First-principles data

Within r2SCAN+rVV10, Ca3(PO4)2 [R-3m] is found to have a bulk modulus of 119 GPa. In the lab, Ca3(PO4)2 (R-3m) shows a bulk modulus of 100.2 GPa (powder, 300 K, synchrotron XRD in diamond-anvil cell to 40 GPa).

K2LiO6Pt2 [C2/m, No. 12] was studied in HSE06, where its sizes of the largest moments within atomic spheres (O) equals 0.17 μB and its sizes of the largest moments within atomic spheres (Pt) equals 0.17 μB.